DFT results

Fe₇Ni₂ [P3̄1m] | r²SCAN | magnetic moment 2.36 Bohr magnetons per atom
Fe₂Pt₅Zn [I4/mmm], antiferromagnetic order between adjacent (100) planes | HSE12 | magnetic moment 0.00 Bohr magnetons per atom
Tl₂MgSnTe₄ [I4̄2m] | r²SCAN+rVV10 | magnetic moment 0.00 Bohr magnetons per atom
BaLaFeSnO₆ [Pc], ferromagnetic order | TASK | magnetic moment 0.50 Bohr magnetons per atom
spinel cadmium chromium sulfide | RPBE | magnetic moment 0.86 Bohr magnetons per atom [experiment: saturation moment per atom = 0.8571 μB]
LiTl₅O₈ [F4̄3m] | HSE | magnetic moment 0.00 Bohr magnetons per atom
RbN [C2/m] | r²SCAN | magnetic moment 0.00 Bohr magnetons per atom
Bi₄Mn₃ScO₁₂ [C2] | r²SCAN+U | magnetic moment 0.60 Bohr magnetons per atom
TaNbW [Fmm2] | r²SCAN | magnetic moment 0.00 Bohr magnetons per atom
Zr5Ge4 [P41212] | r²SCAN | magnetic moment 0.00 Bohr magnetons per atom
TlReOCl₄ [C2/m] | r²SCAN+rVV10 | magnetic moment 0.00 Bohr magnetons per atom
Tl₃Mn₂Cl₇ [I4/mmm] | r²SCAN+U+rVV10 | magnetic moment 0.00 Bohr magnetons per atom